First-principles data

| compound | space group | method | result | expt. |
|---|---|---|---|---|
| Ni3OF5 | #38 | HSE06 | sizes of the largest moments within atomic spheres (Ni) 1.82 μB; sizes of the largest moments within atomic spheres (O) 0.81 μB | - |
| KWO(P2O7) | #14 | HSE06 | sizes of the largest moments within atomic spheres (W) 0.34 μB | - |
| Rb2Cd3ScF12 | #166 | HSE06 | sizes of the largest moments within atomic spheres (F) 0.13 μB | - |
| CeAc2NiO6 | #12 | HSE06 | sizes of the largest moments within atomic spheres (Ni) 1.71 μB | - |
| K3Ni2SbO6 | #12 | HSE06 | sizes of the largest moments within atomic spheres (Ni) 1.72 μB | - |
| LiMnP4O12 | #1 | HSE06 | sizes of the largest moments within atomic spheres (Mn) 3.32 μB | - |
| MnIn(BF4)2 | #164 | HSE06 | sizes of the largest moments within atomic spheres (Mn) 4.24 μB; sizes of the largest moments within atomic spheres (In) 0.22 μB | - |
| Mn4Ta2O9 | #9 | HSE06 | sizes of the largest moments within atomic spheres (Mn) 4.18 μB | Mn4Ta2O9 (trigonal corundum-derived, P-3c1): ordered moment 4.8 μB (for Mn, 1 K, powder neutron diffraction) |